Computed values

According to r2SCAN, CuLaAsP (I4/mmm) has an energy above hull (E_hull) of 0.0 meV atom⁻¹, a cohesive energy (E_coh) of 4.55 eV/atom, a density of states at the Fermi energy of 0.19 per eV per atom, a Sommerfeld constant without mass enhancement of 1.84 mJ/(mol K²) and a D_calc of 6.46 g/cm3.
At the r²SCAN+rVV10 level, U3K4S10 (I4mm) shows an energy above hull (E_hull) of 51 meV atom⁻¹, a cohesive energy (E_coh) of 4.61 eV/atom, a density of states at the Fermi energy of 0.35 per eV per atom, a Sommerfeld constant without mass enhancement of 13.9 mJ/(mol K²), a D_calc of 4.09 g/cm3 and a formation enthalpy with spin-orbit coupling of -1.540 eV/atom.
Experimentally, NbB2 (P6/mmm) has a Sommerfeld coefficient of 2.22 mJ/(mol K²) (roughly, below 10 K, by relaxation calorimetry, on a polycrystal). At the PBEsol+DMFT level, AlB2-type NbB2 (P6/mmm) shows a Sommerfeld parameter γ of 2.610 mJ/(mol K²).
At the r²SCAN+DMFT at 600 K with a fixed double counting level, AlFeMnTi (F-43m) (double counting: fixed, bands: r2scan, kelvin: 600) shows a relative DMFT spectral weight of the magnetic ions at the poorer gap edge (taken as 0 for no gap or a gap set by a wide band) of 0.00 % and an electronic heat capacity coefficient by DMFT of 47.6 mJ/(mol K²).
At the r2SCAN level, Be4NiTi (F-43m) shows an energy above hull (E_hull) of 86 meV atom⁻¹, a cohesive energy (E_coh) of 4.35 eV/atom, a density of states at the Fermi energy of 0.07 per eV per atom, a Sommerfeld constant without mass enhancement of 1.02 mJ/(mol K²) and a D_calc of 4.10 g/cm3.
According to r2SCAN, AgPtMg2 (Pmmm) has an energy above hull (E_hull) of 25 meV atom⁻¹, a cohesive energy (E_coh) of 3.55 eV/atom, a density of states at the Fermi energy of 0.30 per eV per atom, a Sommerfeld constant without mass enhancement of 2.84 mJ/(mol K²), a D_calc of 8.70 g/cm3 and a formation enthalpy with spin-orbit coupling of -0.537 eV/atom.
According to r2SCAN, MoNb4Ta4 (I4/mmm) has an energy above hull (E_hull) of 6 meV atom⁻¹, a cohesive energy (E_coh) of 7.07 eV/atom, a density of states at the Fermi energy of 1.13 per eV per atom, a Sommerfeld constant without mass enhancement of 24.03 mJ/(mol K²), a D_calc of 12.42 g/cm3 and a formation enthalpy with spin-orbit coupling of -0.054 eV/atom.
According to PBEsol+DMFT, a (10-10)-oriented surface of Al3FeZr3Si2 (P-62m) (17.1 Å film) has a Sommerfeld parameter γ of 14.508 mJ/(mol K²).
At the r2SCAN level, AlCu2Ba (R-3m) shows an energy above hull (E_hull) of 0.0 meV atom⁻¹, a cohesive energy (E_coh) of 3.58 eV/atom, a density of states at the Fermi energy of 0.47 per eV per atom, a Sommerfeld constant without mass enhancement of 4.44 mJ/(mol K²) and a D_calc of 5.27 g/cm3.
According to r2SCAN, Sr2ZnZrS5 (Cmc21) has a S_vib at 50 K of 31.5 J/(mol K), a S_vib at 100 K of 97.2 J/(mol K), a S_vib at 200 K of 210.6 J/(mol K), a S_vib at 298 K of 290.7 J/(mol K), a S_vib at 600 K of 441.0 J/(mol K) and a S_vib at 1000 K of 554.4 J/(mol K).
At the r2SCAN level, Au3Pd6Sb (P2_1/m) shows an energy above hull (E_hull) of 14 meV atom⁻¹, a cohesive energy (E_coh) of 3.97 eV/atom, a density of states at the Fermi energy of 0.34 per eV per atom, a Sommerfeld constant without mass enhancement of 8.1 mJ/(mol K²), a D_calc of 13.74 g/cm3 and a formation enthalpy with spin-orbit coupling of -0.226 eV/atom.
According to r2SCAN, SnBa (I4_1/amd) has an energy above hull (E_hull) of 36 meV atom⁻¹, a cohesive energy (E_coh) of 3.46 eV/atom, a density of states at the Fermi energy of 0.23 per eV per atom, a Sommerfeld constant without mass enhancement of 1.08 mJ/(mol K²), a D_calc of 5.28 g/cm3 and a formation enthalpy with spin-orbit coupling of -0.814 eV/atom.